Computed values

Formula & Symmetry & Case & Functional & Remark & Result & observed \\
\hline
trigonal NdAl2Ge2 & P-3m1, trigonal & - & vdW-DF-cx & - & mean atomic volume 21.4 A^3/atom & volume = 21.57 Å³/atom (diffraction) \\
monoclinic La4Ni3C5 & C2/m, monoclinic & - & r²SCAN & - & elastic shear modulus 35.9 GPa; Young's modulus 95.5 GPa; Poisson ratio 0.33; calculated density 6.51 g/cm3; inverse volume compressibility 90.9 GPa; universal anisotropy 1.7 & - \\
monoclinic AuNb(PO4)2 & C2/m, monoclinic & - & r²SCAN & has imaginary modes; without LO-TO splitting & highest-frequency Γ mode without LO–TO splitting 1235 1/cm & - \\
monoclinic InAsSe3 & C2/m, monoclinic & point defect Se_In & HSE06 & further charges may be stable & transition level ε(+/-) measured from the VBM 0.33 eV; transition level ε(+/-) measured down from the CBM 0.55 eV & - \\
monoclinic Mg5CrSe6 & C2/m, monoclinic & - & r²SCAN & - & largest magnetic moment from the spin density integrated over an atomic sphere 3.56 μ_B & - \\
monoclinic NaNi(SO4)F & C2/c, monoclinic & - & r2SCAN+U & - & specific heat cv at 298 K 0.712 kJ/(kg K) & - \\
cubic antiperovskite Sr3AsN & - & - & r2SCAN+rVV10 & - & dNN(Sr–N) 2.53 Å; dNN(Sr–As) 3.58 Å & - \\
GaN & - & Sc_Ga-Ga_i associate & HSE06 & the host may rearrange around Sc_Ga–Ga_i(-1); shallow levels aren't counted & lowest stable charge state -1 e & - \\
orthorhombic SrCu4Si2 & Cmmm, orthorhombic & - & r²SCAN & - & R at λ = 450 nm 45 %; R at λ = 550 nm 49 %; R at λ = 633 nm 56 %; R at λ = 650 nm 56 % & - \\
orthorhombic Rb2NaInAs2 & Ibam, orthorhombic & - & r2SCAN+rVV10 & - & computed minimum vertical gap between the valence and conduction bands 1.15 eV & - \\
monoclinic CoPa2S6 & P21/c, monoclinic & - & r2SCAN shifted to the HSE06 gap & - & refractive index n at 7° from [100] (λ = 589 nm) 3.92; refractive index along the b axis at 589 nm 3.90; refractive index at 589 nm for light polarized nearly perpendicular to the ab plane 4.08 & - \\
orthorhombic Ga2GeSe4 & Cccm, orthorhombic & - & r²SCAN & - & dNN(Ga–Se) 2.41 Å; dNN(Ge–Se) 3.05 Å & - \\
In2AlAs3 & Cmc21 & - & r²SCAN & without LO-TO splitting & highest-frequency Γ mode without LO–TO splitting 346 1/cm & - \\
orthorhombic AlF3 & Cmcm, orthorhombic & point defect Si_Al, Wyckoff 8d, x = 0.25, y = 0.25, z = 0 & r2SCAN with HSE06 band edges & - & full width at half maximum of the emission band at 300 K for hole capture at charge -1 1.06 eV & - \\
tetragonal Y2PtCu3Ge4 & P-4m2, tetragonal & - & r²SCAN & - & absorption cross section per unit volume of a small sphere in water from 400 to 700 nm 17 μm²/μm³; absorption cross section per unit volume of a small sphere in water from 700 to 1350 nm 6.0 μm²/μm³ & - \\
HfGeMoN4 & C2221 & - & a learned potential, harmonic, on a structure that the potential relaxed and DFT didn't & - & wavenumber of the lowest-lying q = 0 optical phonon computed with an ML potential (negative for an unstable mode) 84 1/cm; ω_max(Γ) (MLIP, no LO-TO splitting) 856 1/cm; MLIP-predicted frequency of the softest cell-doubling mode (negative for an unstable mode) 62 1/cm; largest imaginary phonon frequency from a machine-learning potential (given as negative, 0 if none) 0 1/cm; phonon ω_max (MLIP) 856 1/cm; average vibrational frequency calculated with a machine-learned force field 408 1/cm & - \\
tetragonal Hf10FeSnSb4 & I422, tetragonal & - & r²SCAN & - & dNN(Fe–Sn) 2.79 Å; Hf–Hf nearest-neighbor distance 2.79 Å; dNN(Hf–Fe) 2.85 Å; dNN(Hf–Sb) 2.90 Å & - \\
chalcopyrite-type CuPN2 & - & point defect Re_P, substituted fraction x = 1/10 & optB88-vdW & doubtful & computed widest band gap in the vicinity of the Fermi level 0.923 eV & - \\
Nb2CoSb & P21/m & - & PBEsol & - & mean atomic volume 17.1 A^3/atom & - \\
tetragonal Mg4Pd5Pt4 & I4/m, tetragonal & - & r²SCAN & - & Fermi-level DOS projected onto Pd 4d orbitals (per eV per Pd atom) 0.55; Fermi-level DOS projected onto Pt 5d orbitals (per eV per Pt atom) 0.61 & - \\
monoclinic Ga7BN8 & Cm, monoclinic & point defect Cr_Ga, 4b position, fractional coordinates 0.34, 0.24, 0.17 & r2SCAN with HSE06 band edges & - & full width at half maximum of the emission band at 300 K for hole capture at charge 0 0.56 eV & - \\
monoclinic BaTi2F10 & C2/c, monoclinic & point defect Y_Ba & HSE06 & further charges may be stable & transition level ε(+/0) measured from the VBM 5.13 eV; transition level ε(+/0) measured down from the CBM 1.07 eV & - \\
ilmenite-type ZnTiO3 & R-3, rhombohedral & uniaxially strained by +0.5% along [0001] & revTPSS & - & hole effective mass (harmonic mean over directions) 1.402 m_0 & - \\
rhombohedral Ba2GaWO6 & R-3m, rhombohedral & - & r2SCAN+U & - & ⟨q_Bader⟩(Ba) 1.61 e; ⟨q_Bader⟩(Ga) 1.97 e; ⟨q_Bader⟩(W) 2.80 e; ⟨q_Bader⟩(O) -1.33 e & - \\